1. CuCd2InS4 [I-42m]: DFT-r2SCAN ε_∞ 7.19, ε_ion 3.31, RI 2.68, birefringence magnitude 0.048, sub-bandgap reflectance 0.209, electronic contribution to the polarizability 29.9 Å³ per formula unit
2. Mn(H2PO4)2·4H2O [P-1]: DFT-HSE06 ε_∞ 2.32, RI 1.52, birefringence magnitude 0.038, sub-bandgap reflectance 0.043, electronic contribution to the polarizability 17.3 Å³ per formula unit
3. Ba2Ni(BO3)2 [C2/m]: DFT-HSE06 ε_∞ 3.40, RI 1.84, birefringence magnitude 0.126, sub-bandgap reflectance 0.088, electronic contribution to the polarizability 14.4 Å³ per formula unit
4. hexagonal ZnIn2S4 [P-3m1]: DFT-HSE06 ε_∞ 5.68, RI 2.38, birefringence magnitude 0.118, sub-bandgap reflectance 0.167, electronic contribution to the polarizability 23.5 Å³ per formula unit [observed: ZnIn2S4 (R3m): refractive index 2.5 (single crystal, at 480 nm, interference fringes at 10 micrometre wavelength); ZnIn2S4 (layered): electronic permittivity 6 (in the basal plane, 300 K, infrared)]
5. christelite (Cu2Zn3(SO4)2(OH)6·4H2O): DFT-HSE06 ε_∞ 2.58, RI 1.61, birefringence magnitude 0.045, sub-bandgap reflectance 0.054, electronic contribution to the polarizability 29.5 Å³ per formula unit
6. Ge2O3 [R-3]: r2SCAN and r2SCAN+rVV10 ε_∞ 4.06, ε_ion 5.98, RI 2.01, birefringence magnitude 0.094, sub-bandgap reflectance 0.113, electronic contribution to the polarizability 7.96 Å³ per formula unit
7. Sr6AlMo3O14 [C2]: r2SCAN+U and HSE06 ε_∞ 6.31, ε_ion 15.9, RI 2.51, birefringence magnitude 0.489, sub-bandgap reflectance 0.185, electronic contribution to the polarizability 48.4 Å³ per formula unit
8. La2MgVO6 [R-3]: r2SCAN+U and HSE06 (remark: has imaginary modes) ε_∞ 4.71, RI 2.17, birefringence magnitude 0.040, sub-bandgap reflectance 0.136, electronic contribution to the polarizability 15.7 Å³ per formula unit, highest longitudinal-optic (LO) polar mode frequency 712 cm-1
9. monoclinic K2TeBr6: DFT-HSE06 ε_∞ 3.87, RI 1.97, birefringence magnitude 0.005, sub-bandgap reflectance 0.106, electronic contribution to the polarizability 34.7 Å³ per formula unit
10. FeSc(AsO4)2 [I-4m2]: DFT-HSE06 ε_∞ 4.14, RI 2.03, birefringence magnitude 0.166, sub-bandgap reflectance 0.116, electronic contribution to the polarizability 16.4 Å³ per formula unit
11. Sr3Ni2O5 [Immm]: r2SCAN+U ε_∞ 5.08, ε_ion 7.62, RI 2.25, birefringence magnitude 0.326, sub-bandgap reflectance 0.148, electronic contribution to the polarizability 18.6 Å³ per formula unit
12. Rb2PbCl6 [Fm-3m]: DFT-HSE06 ε_∞ 3.06, RI 1.75, birefringence magnitude 0.000, sub-bandgap reflectance 0.074, electronic contribution to the polarizability 25.3 Å³ per formula unit
13. Ni4Nb2O9 [Pbcn]: r2SCAN+U and HSE06 ε_∞ 4.83, ε_ion 9.81, RI 2.20, birefringence magnitude 0.064, sub-bandgap reflectance 0.140, electronic contribution to the polarizability 21.3 Å³ per formula unit
14. LaB2O4Cl [P-1]: DFT-HSE06 ε_∞ 3.14, RI 1.77, birefringence magnitude 0.053, sub-bandgap reflectance 0.078, electronic contribution to the polarizability 10.8 Å³ per formula unit
15. ZnS [F-43m]: DFT-r2SCAN (remark: a coarse k-mesh leaves it low) ε_∞ 5.4 [observed: electronic permittivity 5 (zincblende)]
16. Nb2P4O15 [P21]: DFT-r2SCAN ε_∞ 2.84, ε_ion 4.36, RI 1.69, birefringence magnitude 0.040, sub-bandgap reflectance 0.065, electronic contribution to the polarizability 26.8 Å³ per formula unit
17. orthorhombic LaYO3: DFT-HSE06 ε_∞ 4.00, RI 2.00, birefringence magnitude 0.056, sub-bandgap reflectance 0.111, electronic contribution to the polarizability 9.12 Å³ per formula unit
18. Ag3Ni2F7 [I4/mmm]: r2SCAN+U and HSE06 ε_∞ 2.79, ε_ion 15.3, RI 1.67, birefringence magnitude 0.012, sub-bandgap reflectance 0.063, electronic contribution to the polarizability 13.9 Å³ per formula unit
19. farringtonite Mg3(PO4)2: DFT-r2SCAN ε_∞ 2.39, ε_ion 2.85, RI 1.55, birefringence magnitude 0.015, sub-bandgap reflectance 0.046, electronic contribution to the polarizability 12.0 Å³ per formula unit [observed: refractive index 1.544 (farringtonite, at 589 nm, middle principal value)]
20. rhombohedral Cr2S3: DFT-HSE06 ε_∞ 9.38, RI 3.06, birefringence magnitude 0.084, sub-bandgap reflectance 0.258, electronic contribution to the polarizability 15.1 Å³ per formula unit
21. PdP3O9 [P-1]: r2SCAN and HSE06 ε_∞ 2.91, ε_ion 2.36, RI 1.71, birefringence magnitude 0.161, sub-bandgap reflectance 0.068, electronic contribution to the polarizability 16.9 Å³ per formula unit
22. Ba2HfO4 [I4/mmm]: r2SCAN0 ε_∞ 3.71, lowest optical phonon frequency at Γ 89 cm-1, frequency of the highest optical mode at the Γ point (LO–TO splitting included) 660 cm-1
23. Mg3HgO4 [Cmmm]: DFT-r2SCAN ε_∞ 4.16, ε_ion 15.7, RI 2.04, birefringence magnitude 0.040, sub-bandgap reflectance 0.117, electronic contribution to the polarizability 10.5 Å³ per formula unit
24. C6H8BKN4 [Cmc21]: r2SCAN and r2SCAN+rVV10 ε_∞ 2.57, ε_ion 0.77, RI 1.60, birefringence magnitude 0.059, sub-bandgap reflectance 0.054, electronic contribution to the polarizability 17.1 Å³ per formula unit